Calculated properties

HSE06 run on InPS4 (space group I-4) finished: theoretical band gap = 3.61 eV [measured: band gap 3.44 eV]
HSE06 run on MgPt3S6O24 (space group R3) finished: theoretical band gap = 2.15 eV
HSE06 run on TiWMoIr (space group F-43m) finished: theoretical band gap = 0.00 eV
PBEsol run on ZnBa2Si2O7 (space group C2/c) finished: theoretical band gap = 4.15 eV
HSE06 run on BiCsP2S6 (space group P21) finished: theoretical band gap = 3.24 eV
r2SCAN run on Fe2Na3Se4 (space group Pnma) finished: theoretical band gap = 1.29 eV
r2SCAN run on MnNi14Cu (space group P4/mmm) finished: theoretical band gap = 0.00 eV
HSE06 run on C14H8N6S2 (space group P-1) finished: theoretical band gap = 3.48 eV
HSE06+D3 run on PdBaCl6 (space group R-3m) finished: theoretical band gap = 1.94 eV
r2SCAN+rVV10 run on K4CsCl5 (space group Immm) finished: theoretical band gap = 5.51 eV
r2SCAN run on rhombohedral BFO (space group R3c), -2% biaxial strain in the (0001) plane finished: theoretical band gap = 1.94 eV
r2SCAN run on AlScLa2S6 (space group P21/c) finished: theoretical band gap = 2.20 eV
HSE06 run on Ca0.25Y0.75TiO3 (space group Pnma), random mixed crystal finished: theoretical band gap = 1.43 eV
HSE06 run on ZnMg3S4 (space group P-43m) finished: theoretical band gap = 4.10 eV
CAM-B3LYP run on pyrochlore yttrium dititanate, on the r2SCAN structure finished: theoretical band gap = 7.57 eV
HISS run on Sn3Si2 (space group Imm2) (remark: doubtful) finished: theoretical band gap = 0.40 eV
HSE06 run on Ce3Si6N11 (space group P4bm) finished: theoretical band gap = 3.53 eV
HSE06 run on MoCrCN (space group P-3m1) finished: theoretical band gap = 0.00 eV
HSE06 run on CuAcCl4 (space group I41/a) finished: theoretical band gap = 4.51 eV
HSE06 run on BiEuO2I (space group P21/m) finished: theoretical band gap = 1.68 eV
r2SCAN+rVV10 run on L12 lanthanum tristannide (space group Pm-3m) finished: theoretical band gap = 0.00 eV [measured: band gap 0 eV (a metal, no gap)]
DD-r2SCANH run on ZnAg2GeS3Te (space group Cm) finished: theoretical band gap = 1.20 eV
HSE06 run on PuTl2Cs3O6 (space group C2/m) finished: theoretical band gap = 2.97 eV
HSE06 run on BaCaBiH (space group P4/nmm) finished: theoretical band gap = 1.51 eV
r2SCANh run on C10H22MgN4O16P4 (space group P-1), at 2 GPa finished: theoretical band gap = 5.46 eV
HSE06 run on C28H22Cd3O20P4 (space group P-1) finished: theoretical band gap = 4.49 eV
HSE06 run on Be2GeCl6 (space group C2/c) finished: theoretical band gap = 4.31 eV
r2SCAN run on CaMn2Al9 (space group P6/mmm) finished: theoretical band gap = 0.00 eV
PBEsol run on Al2PSb (space group Ama2) finished: theoretical band gap = 0.66 eV
HSE06 run on K5US5 (space group C2/m) finished: theoretical band gap = 2.60 eV
HISS run on VTi2Si3 (space group Amm2), at 4 GPa finished: theoretical band gap = 0.00 eV
HSE06 run on TiAl2MgN4 (space group Pmn21) finished: theoretical band gap = 4.84 eV